P2S7 in P-1, triclinic, holes by r2SCAN with spin–orbit coupling -> Seebeck coefficient at 300 K (doping 1e+18 per cm³) 627 μV/K, Seebeck coefficient at 300 K (doping 1e+19 per cm³) 430 μV/K, Seebeck coefficient at 300 K (doping 1e+20 per cm³) 235 μV/K, Seebeck coefficient at 300 K (doping 1e+21 per cm³) 64 μV/K
BaSi in Cmcm, orthorhombic by hybrid DFT (HSE06) (remark: without LO-TO splitting) -> highest zone-center phonon 338 cm⁻¹
bismuthinite (Bi2S3) in Pnma, orthorhombic by PET-OMat-S+D3(BJ) (machine-learned potential) -> formation energy -0.50 eV per atom; vs measured: formation enthalpy = -34.2 kcal/mol (bismuthinite)
Cu2MgSiSe3S in Cm by DFT (r2SCAN) -> elastic constant (C46) -0.5 GPa
KNpSnBr6 in P-31c, trigonal by r2SCAN+U -> field gradient Vzz (Br) -11.5 ×10²¹ V/m², field gradient's asymmetry (Br) 0.71, quadrupole coupling size (Br) 85.5 MHz, highest NQR line (Br) 46.2 MHz
Ca5B3N6 in Im-3m, cubic by DFT (r2SCAN) -> interband ε2 (0.5 eV) 20, interband ε2 (0.75 eV) 4.5, interband ε2 (1 eV) 1.5, interband ε2 (1.25 eV) 1.3, interband ε2 (1.5 eV) 0.71, interband ε2 (2 eV) 0.55
Im-3m Ra(100) on R-3c Ti2O3(01-12) by r2SCAN+rVV10 -> work of separation 0.919 J/m², shortest distance across 2.62 Å, contact potential -0.549 eV
LiSr2Be(B2O5)(BO3) in P21/c, at 300 K by DFT (r2SCAN) -> cubic forces at classical thermal displacements percent of harmonic 14
K2MgGeSe4 in I-42m, tetragonal by r2SCAN+rVV10 -> elastic constant (C11) 48.2 GPa, elastic constant (C12) 13.8 GPa, elastic constant (C13) 11.9 GPa, elastic constant (C33) 80.5 GPa, elastic constant (C44) 14.1 GPa, elastic constant (C66) 12.6 GPa
BaV8O21 in P-1, triclinic, missing O atom, site 2i at 0.32 0.69 0.74, in the growth that favours it most by r2SCAN with HSE06 band edges (remark: further charges may be stable) -> formation energy with Fermi level at valence band top (charge +2) -3.54 eV, formation energy with Fermi level at valence band top (charge +1) -1.32 eV, formation energy with Fermi level at valence band top (charge 0) 1.05 eV
BaMg3TiN4 in Cm, monoclinic by DFT (r2SCAN) -> r2SCAN gap without the coupling 2.65 eV
sulvanite Cu3NbSe4 in P-43m, cubic by optB86b-vdW -> theoretical band gap 1.33 eV; vs measured: optical gap = 2.17 eV (from a Tauc plot for direct transitions, at an unstated temperature, by diffuse reflectance, on a powder)